We ran OFR2 on PtNiSi<sub>4</sub> in #166 and found that its calculated E<sub>gap</sub> is 0.00 eV. When C<sub>13</sub>H<sub>13</sub>NOS in #7 is calculated with DFT-HSE06, the calculated E<sub>gap</sub> is 4.30 eV. When Ba<sub>16</sub>Sn<sub>7</sub>SiS<sub>32</sub> in #1 is calculated with DD-r2SCANH with spin-orbit coupling, the calculated E<sub>gap</sub> is 3.73 eV. We ran DFT-HSE06 on Na2HfSi4O11 in C2/c and found that its calculated E<sub>gap</sub> is 6.45 eV. When TaTiW2 in P2/m is calculated with SG4, the calculated E<sub>gap</sub> is 0.00 eV. When PdSb<sub>2</sub>O<sub>6</sub> in #162 is calculated with DFT-HSE06, the calculated E<sub>gap</sub> is 3.13 eV. We ran DFT-HSE06 on ZrTaSiGe3 in Pmm2 (2 + 2 superlattice) and found that its calculated E<sub>gap</sub> is 0.00 eV. When cubic SrF<sub>2</sub> in #225 (r²SCAN-relaxed geometry) is calculated with r2SCAN with spin-orbit coupling, the calculated E<sub>gap</sub> is 7.60 eV. We ran HSE12s on MgO2 in Pa-3 and found that its calculated E<sub>gap</sub> is 7.08 eV. Experiment gives MgO2 (Pa-3) an optical gap of 4.41 eV (nanostructure, UV-Vis absorption). We ran r2SCAN+D3(BJ) on C<sub>8</sub>H<sub>4</sub>N<sub>2</sub>S<sub>2</sub> in #14 (at a pressure of 1.5 GPa) and found that its calculated E<sub>gap</sub> is 2.94 eV. When MoNi<sub>2</sub> in #191 is calculated with DFT-HSE06, the calculated E<sub>gap</sub> is 0.00 eV. We ran DFT-HSE06 on Ga<sub>2</sub>SeO<sub>6</sub> in #136 and found that its calculated E<sub>gap</sub> is 2.35 eV. When the (11-20) surface of ScInS2 in P63/mmc (5.5 Å film) is calculated with AM05, the calculated E<sub>gap</sub> is 1.12 eV. When CsLiB2Br8 in R-3 is calculated with DFT-HSE06, the calculated E<sub>gap</sub> is 6.01 eV. We ran DFT-HSE06 on KCaBr<sub>3</sub> in #63 ((001)-plane biaxial strain: -2.25%, cell clamped out of plane) and found that its calculated E<sub>gap</sub> is 5.79 eV. When RbPtNp<sub>2</sub>S<sub>4</sub> in #63 is calculated with DFT-HSE06, the calculated E<sub>gap</sub> is 0.00 eV. When Co<sub>6</sub>RhIr in #187 is calculated with DFT-HSE06, the calculated E<sub>gap</sub> is 0.00 eV. When Pd<sub>2</sub>In<sub>3</sub> in #164 is calculated with DFT-r2SCAN, the calculated E<sub>gap</sub> is 0.00 eV. We ran PBEsol+D3(BJ) on CsRbH2Cl4 in I422 and found that its calculated E<sub>gap</sub> is 5.32 eV. We ran DFT-HSE06 on Li<sub>11</sub>ZrAs<sub>5</sub> in #8 and found that its calculated E<sub>gap</sub> is 1.32 eV. When Li<sub>4</sub>Zr<sub>3</sub>O<sub>8</sub> in #12 is calculated with DFT-HSE06, the calculated E<sub>gap</sub> is 4.66 eV. When MgSn5Si4Te12 in P312 is calculated with DFT-HSE06, the calculated E<sub>gap</sub> is 0.33 eV. We ran DFT-r2SCAN on Ac<sub>3</sub>O<sub>4</sub>At in #123 and found that its calculated E<sub>gap</sub> is 2.94 eV. When Cs<sub>2</sub>SiS<sub>3</sub> in #12 (-2.25% [010] uniaxial strain, lateral dimensions fixed) is calculated with DFT-PBEsol, the calculated E<sub>gap</sub> is 2.85 eV.